r2SCAN+rVV10 gives KLaP2Se6 [P2_1/c] a mh at 5° to [001] of 1.6 mₑ, a hole effective mass along b of 3.3 mₑ and a mh at 5° to the (100) plane normal of 4.6 mₑ. r2SCAN with HSE06 band edges gives a Sn_In center in Cu2InGaS4 [I-4] a number of unpaired spins in charge state +1 of 0.00, a number of unpaired spins in charge state 0 of 1 and a number of unpaired spins in charge state -1 of 0.00. DFT (r2SCAN) gives InBiTa2O8 [P-1] (-1.6% equibiaxial strain in (001)) a strain energy of 5.370 meV per atom and an average in-plane normal stress (+ tensile, − compressive) of -4.277 GPa. DFT (r2SCAN) gives NiCr2S4 [Fd-3m] a μ_Ni of -1.16 μB, a μ_Cr of 2.68 μB and a μ_S of -0.15 μB. As measured, NiCr2S4 (C2/m) has an ordered moment of 1.36 μB (for Ni, 1.8 K, powder neutron diffraction). As measured, NiCr2S4 (monoclinic, C2/m) has an ordered moment of 2 μB (for Cr, neutron diffraction).